Computed values

Calculations on monoclinic Gd3SbO3 (C2/m, No. 12) with DFT (r2SCAN) yield a shear modulus of 45.2 GPa, a Young's modulus of 118 GPa, a Poisson ratio of 0.31, a density of 7.89 g/cm³, a hydrostatic bulk modulus of 99.9 GPa and a universal anisotropy index of 0.10.
With DFT (r2SCAN), we obtain for Y2Pt2Ga (C2/c) a shear modulus of 38.4 GPa, a Young's modulus of 104 GPa, a Poisson ratio of 0.35, a density of 10.3 g/cm³, a hydrostatic bulk modulus of 114 GPa and a universal anisotropy index of 0.69.
With DFT (r2SCAN), we obtain for monoclinic BaSr4Ca8 (C2/m, No. 12) a shear modulus of 6.5 GPa, a Young's modulus of 16.9 GPa, a Poisson ratio of 0.30, a density of 2.12 g/cm³, a hydrostatic bulk modulus of 14.4 GPa and a universal anisotropy index of 3.4.
Calculations on monoclinic Mg3WO6 (P2_1/c, No. 14) with DFT (r2SCAN) yield a shear modulus of 89.2 GPa, a Young's modulus of 225 GPa, a Poisson ratio of 0.26, a density of 5.74 g/cm³, a hydrostatic bulk modulus of 153 GPa and a universal anisotropy index of 0.13.
With r²SCAN+rVV10, we obtain for monoclinic Tl2BiP2S7 (C2/c, No. 15) a shear modulus of 9.6 GPa, a Young's modulus of 25.1 GPa, a Poisson ratio of 0.31, a density of 4.93 g/cm³, a hydrostatic bulk modulus of 21.1 GPa and a universal anisotropy index of 2.6.
With DFT (r2SCAN), we obtain for orthorhombic BaZn2Al4 (Cmmm, No. 65) a shear modulus of 22.6 GPa, a Young's modulus of 59.8 GPa, a Poisson ratio of 0.32, a density of 4.37 g/cm³, a hydrostatic bulk modulus of 54.5 GPa and a universal anisotropy index of 7.5.
Calculations on monoclinic RuIrS4 (P2_1/c, No. 14) with DFT (r2SCAN) yield a shear modulus of 121 GPa, a Young's modulus of 297 GPa, a Poisson ratio of 0.22, a density of 7.69 g/cm³, a hydrostatic bulk modulus of 179 GPa and a universal anisotropy index of 0.17.
As measured, DyNi2B2C (I4/mmm) has a bulk modulus of 200 GPa. Calculations on tetragonal DyNi2B2C (I4/mmm, No. 139) with DFT (r2SCAN) yield a shear modulus of 81.3 GPa, a Young's modulus of 214 GPa, a Poisson ratio of 0.32, a density of 8.11 g/cm³, a hydrostatic bulk modulus of 197 GPa and a universal anisotropy index of 0.43.
With r²SCAN+U, we obtain for tetragonal MnGaRhO6 (P4_2nm, No. 102) a shear modulus of 106 GPa, a Young's modulus of 277 GPa, a Poisson ratio of 0.30, a density of 6.03 g/cm³, a hydrostatic bulk modulus of 227 GPa and a universal anisotropy index of 2.3.
With r²SCAN+rVV10, we obtain for tetragonal Cu7Au (P4/mmm, No. 123) a shear modulus of 55 GPa and a Young's modulus of 150 GPa.
Calculations on trigonal Ba3Ag2Zn2P4 (P-3m1, No. 164) with r²SCAN+rVV10 yield a shear modulus of 37.2 GPa, a Young's modulus of 92.8 GPa, a Poisson ratio of 0.25, a density of 5.50 g/cm³, a hydrostatic bulk modulus of 61.3 GPa and a universal anisotropy index of 0.05.
Calculations on orthorhombic Cs4Ni3F10 (Cmce, No. 64) with r²SCAN+U yield a shear modulus of 18 GPa and a Young's modulus of 46 GPa.
With DFT (r2SCAN), we obtain for orthorhombic TaFeGe (Pnma, No. 62) a shear modulus of 87 GPa and a Young's modulus of 225 GPa.
With DFT (r2SCAN), we obtain for monoclinic Hf3Zr2Pt2 (C2/m, No. 12) a shear modulus of 41.3 GPa, a Young's modulus of 113 GPa, a Poisson ratio of 0.36, a density of 12.5 g/cm³, a hydrostatic bulk modulus of 134 GPa and a universal anisotropy index of 0.05.
Calculations on orthorhombic Ho2Pt (Pnma, No. 62) with DFT (r2SCAN) yield a shear modulus of 26 GPa and a Young's modulus of 70 GPa.
Calculations on hexagonal PtNb4S8 (P6_3/mmc, No. 194) with DFT (r2SCAN) yield a shear modulus of 47.0 GPa, a Young's modulus of 120 GPa, a Poisson ratio of 0.28, a density of 5.77 g/cm³, a hydrostatic bulk modulus of 90.1 GPa and a universal anisotropy index of 1.2.
Calculations on monoclinic CsRbHf4Zr4N10 (Pm, No. 6) with DFT (r2SCAN) yield a shear modulus of 97 GPa and a Young's modulus of 244 GPa.
With DFT (r2SCAN), we obtain for Er2(C2O4)(HPO3)2·4H2O (P-1) a shear modulus of 27.0 GPa, a Young's modulus of 69.0 GPa, a Poisson ratio of 0.28, a density of 3.58 g/cm³, a hydrostatic bulk modulus of 45.6 GPa and a universal anisotropy index of 1.9.
Experiment gives GaSe (P63/mmc) a density of 5.03 g/cm³ (hexagonal). Experiment gives GaSe (P-6m2) a bulk modulus of 34 GPa (give or take 2, by compression). With r²SCAN+rVV10, we obtain for beta-GaSe (P6_3/mmc, No. 194) a shear modulus of 19.9 GPa, a Young's modulus of 49.3 GPa, a Poisson ratio of 0.24, a density of 5.02 g/cm³, a hydrostatic bulk modulus of 26.8 GPa and a universal anisotropy index of 3.3.
With DFT (r2SCAN), we obtain for orthorhombic LaPdGe2 (Cmcm, No. 63) a shear modulus of 42.2 GPa, a Young's modulus of 110 GPa, a Poisson ratio of 0.31, a density of 7.66 g/cm³, a hydrostatic bulk modulus of 95.9 GPa and a universal anisotropy index of 0.19.
Calculations on orthorhombic Ba2Nb2TeO10 (Pbca, No. 61) with r²SCAN+rVV10 yield a shear modulus of 48 GPa and a Young's modulus of 121 GPa.
Calculations on tetragonal Sr2Ni3CuP4 (P-4m2, No. 115) with DFT (r2SCAN) yield a shear modulus of 61.7 GPa, a Young's modulus of 155 GPa, a Poisson ratio of 0.26, a density of 5.70 g/cm³, a hydrostatic bulk modulus of 107 GPa and a universal anisotropy index of 0.32.
Calculations on hexagonal Ti5NbGa3 (P6_3/mcm, No. 193) with DFT (r2SCAN) yield a shear modulus of 78.2 GPa, a Young's modulus of 196 GPa, a Poisson ratio of 0.25, a density of 6.19 g/cm³, a hydrostatic bulk modulus of 131 GPa and a universal anisotropy index of 0.11.
Calculations on hexagonal Hf3CoCu2Al3 (P-62m, No. 189) with DFT (r2SCAN) yield a shear modulus of 79.6 GPa, a Young's modulus of 202 GPa, a Poisson ratio of 0.27, a density of 9.38 g/cm³, a hydrostatic bulk modulus of 148 GPa and a universal anisotropy index of 0.63.
With DFT (r2SCAN), we obtain for monoclinic Sr8CuIn2 (C2/m, No. 12) a shear modulus of 10.9 GPa, a Young's modulus of 27.4 GPa, a Poisson ratio of 0.25, a density of 3.75 g/cm³, a hydrostatic bulk modulus of 18.0 GPa and a universal anisotropy index of 0.91.
With r²SCAN+U, we obtain for Bi17W3O33 (P1) a shear modulus of 26 GPa and a Young's modulus of 65 GPa.
Calculations on monoclinic PdSiSeS2 (C2/m, No. 12) with r²SCAN+rVV10 yield a shear modulus of 12.7 GPa, a Young's modulus of 33.1 GPa, a Poisson ratio of 0.30, a density of 4.24 g/cm³, a hydrostatic bulk modulus of 22.8 GPa and a universal anisotropy index of 5.8.
With DFT (r2SCAN), we obtain for monoclinic LiO2 (P2_1/c, No. 14) a shear modulus of 17.4 GPa, a Young's modulus of 44.9 GPa, a Poisson ratio of 0.29, a density of 2.07 g/cm³, a hydrostatic bulk modulus of 28.2 GPa and a universal anisotropy index of 7.0.
With DFT (r2SCAN), we obtain for cubic PdAl2 (Fm-3m, No. 225) a shear modulus of 38 GPa and a Young's modulus of 103 GPa.
With DFT (r2SCAN), we obtain for orthorhombic NiPt4Al (Cmmm, No. 65) a shear modulus of 89.0 GPa, a Young's modulus of 238 GPa, a Poisson ratio of 0.33, a density of 16.9 g/cm³, a hydrostatic bulk modulus of 238 GPa and a universal anisotropy index of 0.54.
With r²SCAN+rVV10, we obtain for Cd4Te3Se (P-43m) a shear modulus of 14 GPa and a Young's modulus of 37 GPa.
Calculations on monoclinic Dy2MgTiO6 (P2_1/c, No. 14) with r²SCAN+rVV10 yield a shear modulus of 101 GPa and a Young's modulus of 257 GPa.